Calculated properties

When CuGaTe2 (I-42d) is measured, the thermal conductivity is 7.4 W/(m K) (300 K).
Q: What does Boltzmann equation in PET-MAD, on a structure that the potential relaxed and DFT didn't give for CuGaTe2 in I-42d (temperature: 300)?
A: The mean lattice thermal conductivity κL at 300 K (BTE, machine learning potential) is 12.22 W/m-K, the lattice thermal conductivity (LTC) along the highest-LTC direction, MLFF-based BTE, 300 K is 12.25 W/m-K, the lowest principal lattice thermal conductivity (LTC) at 300 K from a phonon BTE calculation with a machine learning potential (MLP) is 12.14 W/m-K, the ratio of maximum to minimum directional lattice thermal conductivity at 300 K from the Boltzmann transport equation with a machine learning interatomic potential is 1.01, the isotropic average of κl at 300 K in the absence of isotopic disorder (MLFF-based Boltzmann transport calculation) is 12.49 W/m-K and the average phonon linewidth as a percentage of frequency at 300 K from a BTE calculation with a machine learning potential (MLP) is 1.02 %.

Q: What does Boltzmann equation in PET-MAD, on a structure that the potential relaxed and DFT didn't give for HgP2 in Pna21 (temperature: 300)?
A: The mean lattice thermal conductivity κL at 300 K (BTE, machine learning potential) is 1.29 W/m-K, the lattice thermal conductivity (LTC) along the highest-LTC direction, MLFF-based BTE, 300 K is 1.56 W/m-K, the lowest principal lattice thermal conductivity (LTC) at 300 K from a phonon BTE calculation with a machine learning potential (MLP) is 1.09 W/m-K, the ratio of maximum to minimum directional lattice thermal conductivity at 300 K from the Boltzmann transport equation with a machine learning interatomic potential is 1.44, the isotropic average of κl at 300 K in the absence of isotopic disorder (MLFF-based Boltzmann transport calculation) is 1.30 W/m-K and the average phonon linewidth as a percentage of frequency at 300 K from a BTE calculation with a machine learning potential (MLP) is 2.79 %.

Q: What does Boltzmann equation in PET-OMat, on a structure that the potential relaxed and DFT didn't give for CuCo2(PO4)2 in P21/c (temperature: 300) (remark: without scattering by spins)?
A: The mean lattice thermal conductivity κL at 300 K (BTE, machine learning potential) is 2.03 W/m-K, the lattice thermal conductivity (LTC) along the highest-LTC direction, MLFF-based BTE, 300 K is 2.76 W/m-K, the lowest principal lattice thermal conductivity (LTC) at 300 K from a phonon BTE calculation with a machine learning potential (MLP) is 1.55 W/m-K, the ratio of maximum to minimum directional lattice thermal conductivity at 300 K from the Boltzmann transport equation with a machine learning interatomic potential is 1.78, the isotropic average of κl at 300 K in the absence of isotopic disorder (MLFF-based Boltzmann transport calculation) is 2.04 W/m-K and the κ_lat (a axis, 300 K, MLIP-BTE) is 1.95 W/m-K.

Task: estimate the Boltzmann equation in PET-MAD, on a structure that the potential relaxed and DFT didn't result for ScGaO3 in C2/m (temperature: 300).
Answer: mean lattice thermal conductivity κL at 300 K (BTE, machine learning potential) 19.49 W/m-K, lattice thermal conductivity (LTC) along the highest-LTC direction, MLFF-based BTE, 300 K 28.71 W/m-K, lowest principal lattice thermal conductivity (LTC) at 300 K from a phonon BTE calculation with a machine learning potential (MLP) 13.33 W/m-K, ratio of maximum to minimum directional lattice thermal conductivity at 300 K from the Boltzmann transport equation with a machine learning interatomic potential 2.15, isotropic average of κl at 300 K in the absence of isotopic disorder (MLFF-based Boltzmann transport calculation) 19.66 W/m-K and average phonon linewidth as a percentage of frequency at 300 K from a BTE calculation with a machine learning potential (MLP) 1.08 %

Task: estimate the Boltzmann equation in PET-MAD, on a structure that the potential relaxed and DFT didn't result for ZrTe2 in P-3m1 (temperature: 300).
Answer: mean lattice thermal conductivity κL at 300 K (BTE, machine learning potential) 6.91 W/m-K, lattice thermal conductivity (LTC) along the highest-LTC direction, MLFF-based BTE, 300 K 9.83 W/m-K, lowest principal lattice thermal conductivity (LTC) at 300 K from a phonon BTE calculation with a machine learning potential (MLP) 1.06 W/m-K, ratio of maximum to minimum directional lattice thermal conductivity at 300 K from the Boltzmann transport equation with a machine learning interatomic potential 9.31, isotropic average of κl at 300 K in the absence of isotopic disorder (MLFF-based Boltzmann transport calculation) 7.01 W/m-K and average phonon linewidth as a percentage of frequency at 300 K from a BTE calculation with a machine learning potential (MLP) 1.50 %

Task: estimate the Boltzmann equation in PET-MAD, on a structure that the potential relaxed and DFT didn't result for NaTlS in Pnma (temperature: 300).
Answer: mean lattice thermal conductivity κL at 300 K (BTE, machine learning potential) 0.81 W/m-K, lattice thermal conductivity (LTC) along the highest-LTC direction, MLFF-based BTE, 300 K 0.83 W/m-K, lowest principal lattice thermal conductivity (LTC) at 300 K from a phonon BTE calculation with a machine learning potential (MLP) 0.76 W/m-K, ratio of maximum to minimum directional lattice thermal conductivity at 300 K from the Boltzmann transport equation with a machine learning interatomic potential 1.09, isotropic average of κl at 300 K in the absence of isotopic disorder (MLFF-based Boltzmann transport calculation) 0.81 W/m-K and average phonon linewidth as a percentage of frequency at 300 K from a BTE calculation with a machine learning potential (MLP) 7.46 %

Task: estimate the Boltzmann equation in PET-MAD, on a structure that the potential relaxed and DFT didn't result for ordered MgSe0.5S0.5 in P-4m2 (temperature: 300).
Answer: mean lattice thermal conductivity κL at 300 K (BTE, machine learning potential) 21.74 W/m-K, lattice thermal conductivity (LTC) along the highest-LTC direction, MLFF-based BTE, 300 K 23.48 W/m-K, lowest principal lattice thermal conductivity (LTC) at 300 K from a phonon BTE calculation with a machine learning potential (MLP) 18.27 W/m-K, ratio of maximum to minimum directional lattice thermal conductivity at 300 K from the Boltzmann transport equation with a machine learning interatomic potential 1.28, isotropic average of κl at 300 K in the absence of isotopic disorder (MLFF-based Boltzmann transport calculation) 23.41 W/m-K and average phonon linewidth as a percentage of frequency at 300 K from a BTE calculation with a machine learning potential (MLP) 0.66 %

Q: What does Boltzmann equation in PET-MAD, on a structure that the potential relaxed and DFT didn't give for Cu4CdZnO8 in I-4 (temperature: 300)?
A: The mean lattice thermal conductivity κL at 300 K (BTE, machine learning potential) is 2.80 W/m-K, the lattice thermal conductivity (LTC) along the highest-LTC direction, MLFF-based BTE, 300 K is 3.08 W/m-K, the lowest principal lattice thermal conductivity (LTC) at 300 K from a phonon BTE calculation with a machine learning potential (MLP) is 2.66 W/m-K, the ratio of maximum to minimum directional lattice thermal conductivity at 300 K from the Boltzmann transport equation with a machine learning interatomic potential is 1.16, the isotropic average of κl at 300 K in the absence of isotopic disorder (MLFF-based Boltzmann transport calculation) is 2.82 W/m-K and the average phonon linewidth as a percentage of frequency at 300 K from a BTE calculation with a machine learning potential (MLP) is 3.14 %.